Simulation summary

We ran r2SCAN+rVV10 on CdCeFrSe3 (No. 63) and found that its energy above the convex hull is 0.0 meV per atom, its density is 5.86 g/cc and its formation enthalpy with spin-orbit coupling is -1.589 eV atom⁻¹.

When SnGeO3 (C2/c) is calculated with r2SCAN meta-GGA, the energy above the convex hull is 104 meV per atom, the cohesive energy is 4.70 eV atom⁻¹, the density is 5.44 g/cc and the formation enthalpy with spin-orbit coupling is -1.557 eV atom⁻¹.

We ran r2SCAN meta-GGA on OSSrZn (No. 62) and found that its energy above the convex hull is 9 meV per atom, its cohesive energy is 4.31 eV atom⁻¹ and its density is 4.28 g/cc.

We ran r2SCAN+rVV10 on C7H11NOS (No. 2) and found that its energy above the convex hull is 103 meV per atom, its cohesive energy is 4.53 eV atom⁻¹ and its density is 1.49 g/cc.

When BrCl2Sc2 (No. 12) is calculated with r2SCAN+rVV10, the energy above the convex hull is 14 meV per atom, the cohesive energy is 4.43 eV atom⁻¹ and the density is 3.18 g/cc.

When Au2CsK (No. 38) is calculated with r2SCAN meta-GGA, the energy above the convex hull is 24 meV per atom, the cohesive energy is 2.42 eV atom⁻¹, the density is 6.41 g/cc and the formation enthalpy with spin-orbit coupling is -0.290 eV atom⁻¹.

When B3BrO9Sr5 (No. 20) is calculated with r2SCAN meta-GGA, the energy above the convex hull is 10 meV per atom, the cohesive energy is 6.06 eV atom⁻¹ and the density is 4.28 g/cc.

When LiSrYS3 (C2/m) is calculated with r2SCAN meta-GGA, the energy above the convex hull is 1 meV per atom, the cohesive energy is 4.96 eV atom⁻¹ and the density is 3.43 g/cc.

When SrHfO3 (R-3c) is calculated with r2SCAN meta-GGA, the energy above the convex hull is 0.0 meV per atom, the cohesive energy is 6.98 eV atom⁻¹, the density is 7.61 g/cc and the formation enthalpy with spin-orbit coupling is -3.645 eV atom⁻¹. Experimentally, SrHfO3 (Pnma) has a formation enthalpy of -1784 kJ/mol (298 K, Kubaschewski's thermochemical tables). Experimentally, SrHfO3 (orthorhombic perovskite, Pnma) has a density of 7.6 g/cm³.

When C10H7F2N3O (P-1) is calculated with r2SCAN+rVV10, the energy above the convex hull is 338 meV per atom, the cohesive energy is 5.12 eV atom⁻¹ and the density is 1.65 g/cc.

We ran r2SCAN+U on CoIn3Na3O8 (No. 166) and found that its energy above the convex hull is 51 meV per atom and its density is 5.32 g/cc.

We ran r2SCAN+rVV10 on C14H13NOS (No. 4) and found that its energy above the convex hull is 230 meV per atom, its cohesive energy is 4.99 eV atom⁻¹ and its density is 1.49 g/cc.

We ran r2SCAN meta-GGA on AgSScSe (No. 8) and found that its energy above the convex hull is 29 meV per atom, its cohesive energy is 4.44 eV atom⁻¹ and its density is 5.26 g/cc.

When GaMoO6Zr (No. 102) is calculated with r2SCAN+U, the energy above the convex hull is 61 meV per atom and the density is 5.75 g/cc.

We ran r2SCAN meta-GGA on Rb2KScF6 (I4/m) and found that its energy above the convex hull is 0.0 meV per atom, its cohesive energy is 4.73 eV atom⁻¹ and its density is 3.38 g/cc.

We ran r2SCAN+U on MgMnO6Y2 (No. 14) and found that its energy above the convex hull is 0.0 meV per atom and its density is 5.39 g/cc.